{"formula": "CsRbNa₂I₄", "sg": "P2/m, No. 10", "xc": "hybrid DFT (HSE06)", "calculated least direct gap [eV]": 4.65, "calculated band gap with spin-orbit coupling [eV]": 4.31, "calculated least direct gap with spin-orbit coupling [eV]": 4.31}
{"formula": "silver tellurate (Ag₂TeO₄)", "sg": "Fddd, No. 70", "xc": "hybrid DFT (HSE06)", "calculated least direct gap [eV]": 1.12, "calculated band gap with spin-orbit coupling [eV]": 1.07, "calculated least direct gap with spin-orbit coupling [eV]": 1.10}
{"formula": "graţianite (Bi₂MnS₄)", "xc": "hybrid DFT (HSE06)", "calculated least direct gap [eV]": 2.10, "calculated band gap with spin-orbit coupling [eV]": 1.31}
{"formula": "SrMg2BiSb", "sg": "P3m1", "xc": "GW (G₀W₀@r2SCAN)", "calculated least direct gap [eV]": 1.99, "quasiparticle weight at valence top": 0.78, "quasiparticle weight at conduction bottom": 0.78, "calculated band gap with spin-orbit coupling [eV]": 1.29, "calculated least direct gap with spin-orbit coupling [eV]": 1.53}
{"formula": "Ni₂HfO₄", "sg": "Cmcm, No. 63", "xc": "r2SCAN+U", "calculated least direct gap [eV]": 2.97}
{"formula": "CsRbNpS3", "sg": "C2/c", "xc": "hybrid DFT (HSE06)", "calculated least direct gap [eV]": 2.23}
{"formula": "beryllium hydroxide (Be(OH)₂)", "sg": "P4₁2₁2, No. 92", "xc": "hybrid DFT (HSE06)", "calculated least direct gap [eV]": 7.47, "calculated band gap with spin-orbit coupling [eV]": 7.47}
{"formula": "Zr2SeS3", "sg": "C2/m", "xc": "hybrid DFT (HSE06)", "calculated least direct gap [eV]": 1.49, "calculated band gap with spin-orbit coupling [eV]": 1.27}
{"formula": "K₂ZnO₂", "sg": "Ibam, No. 72", "xc": "hybrid DFT (HSE06)", "calculated least direct gap [eV]": 3.71}
{"formula": "HgZnTe₂", "sg": "Pna2₁, No. 33", "xc": "hybrid DFT (HSE06)", "calculated least direct gap [eV]": 1.00, "density [g/cm³]": 6.77, "energy above competing phases [meV/atom]": 9}
{"formula": "Cs₂TlIF₂", "sg": "P4/mmm, No. 123", "xc": "hybrid DFT (HSE06)", "calculated least direct gap [eV]": 2.78, "calculated band gap with spin-orbit coupling [eV]": 2.56, "calculated least direct gap with spin-orbit coupling [eV]": 2.56}
{"formula": "BiGaSnO₅", "sg": "C2/c, No. 15", "xc": "hybrid DFT (HSE06)", "calculated least direct gap [eV]": 3.16, "calculated band gap with spin-orbit coupling [eV]": 2.74, "calculated least direct gap with spin-orbit coupling [eV]": 2.74}
{"formula": "LaAg3F12", "sg": "R-3c", "xc": "hybrid DFT (HSE06)", "calculated least direct gap [eV]": 3.61, "calculated band gap with spin-orbit coupling [eV]": 3.54}
{"formula": "RbUV₂O₈", "sg": "P3̄m1, No. 164", "xc": "hybrid DFT (HSE06)", "calculated least direct gap [eV]": 3.37}
{"formula": "SnAs₄Te₇", "sg": "P3̄m1, No. 164", "xc": "hybrid DFT (HSE06)", "calculated least direct gap [eV]": 0.46, "calculated band gap with spin-orbit coupling [eV]": 0.14, "calculated least direct gap with spin-orbit coupling [eV]": 0.28}
{"formula": "α-MnS", "sg": "Fm-3m", "case": "on the r2SCAN structure", "xc": "B3LYP", "calculated least direct gap [eV]": 3.55}
{"formula": "CaLaFeSbO₆", "sg": "P1, No. 1", "xc": "hybrid DFT (HSE06)", "calculated least direct gap [eV]": 2.71, "calculated band gap with spin-orbit coupling [eV]": 2.71}
{"formula": "Ca₂TmTaO₆", "sg": "P2₁/c, No. 14", "xc": "hybrid DFT (HSE06)", "remark": "4f levels left out", "calculated least direct gap [eV]": 5.75, "calculated band gap with spin-orbit coupling [eV]": 5.65, "calculated least direct gap with spin-orbit coupling [eV]": 5.65}
{"formula": "LaMg₂TaN₄", "sg": "Pmn2₁, No. 31", "xc": "hybrid DFT (HSE06)", "calculated least direct gap [eV]": 3.71, "calculated band gap with spin-orbit coupling [eV]": 3.42, "calculated least direct gap with spin-orbit coupling [eV]": 3.69}
{"formula": "BaCN2", "sg": "R-3c", "xc": "hybrid DFT (HSE06)", "calculated least direct gap [eV]": 3.28, "calculated band gap with spin-orbit coupling [eV]": 3.28}
{"formula": "Tl₂CaPaTe₄", "sg": "P2/m, No. 10", "xc": "r2SCAN+rVV10", "calculated least direct gap [eV]": 0.33, "calculated band gap with spin-orbit coupling [eV]": 0.00}
{"formula": "Rb₃Sb₂Br₉", "sg": "P3̄m1, No. 164", "case": "using the r2SCAN-rVV10 relaxed structure", "xc": "G₀W₀@PBE", "calculated least direct gap [eV]": 3.00, "experimental value": "optical gap = 2.48 eV (at an unstated temperature)"}
{"formula": "AsSeS", "sg": "C2/m, No. 12", "xc": "r2SCAN+rVV10", "calculated least direct gap [eV]": 0.62}
{"formula": "CaCd₂NpO₆", "sg": "R3, No. 146", "xc": "hybrid DFT (HSE06)", "calculated least direct gap [eV]": 3.97}
{"formula": "C₁₄H₂₀CaO₂", "sg": "Fdd2, No. 43", "xc": "hybrid DFT (HSE06)", "calculated least direct gap [eV]": 5.04, "calculated band gap with spin-orbit coupling [eV]": 5.01}
{"formula": "C10H18O2", "sg": "P21", "xc": "r2SCAN+rVV10", "calculated least direct gap [eV]": 4.15}
{"formula": "Li₂Y₂NpS₆", "sg": "C2/m, No. 12", "xc": "hybrid DFT (HSE06)", "calculated least direct gap [eV]": 2.94}
{"formula": "PbGaSbO₆", "sg": "P3̄1c, No. 163", "xc": "hybrid DFT (HSE06)", "calculated least direct gap [eV]": 1.52, "calculated band gap with spin-orbit coupling [eV]": 1.50, "calculated least direct gap with spin-orbit coupling [eV]": 1.55}
{"formula": "FrRbAs₃", "sg": "Fmmm, No. 69", "xc": "hybrid DFT (HSE06)", "calculated least direct gap [eV]": 0.95, "calculated band gap with spin-orbit coupling [eV]": 0.85, "calculated least direct gap with spin-orbit coupling [eV]": 0.94}
{"formula": "C₇H₄N₄S", "sg": "P2₁/c, No. 14", "xc": "hybrid DFT (HSE06)", "calculated least direct gap [eV]": 3.69, "calculated band gap with spin-orbit coupling [eV]": 3.65}
{"formula": "BaCaCu₂As₂", "sg": "P3̄m1, No. 164", "xc": "hybrid DFT (HSE06)", "calculated least direct gap [eV]": 0.76, "calculated band gap with spin-orbit coupling [eV]": 0.06, "calculated least direct gap with spin-orbit coupling [eV]": 0.70}
{"formula": "Li₂Ti₂CoIrSi₂", "sg": "P4̄m2, No. 115", "xc": "hybrid DFT (HSE06)", "calculated least direct gap [eV]": 2.00, "calculated band gap with spin-orbit coupling [eV]": 1.72, "calculated least direct gap with spin-orbit coupling [eV]": 1.96}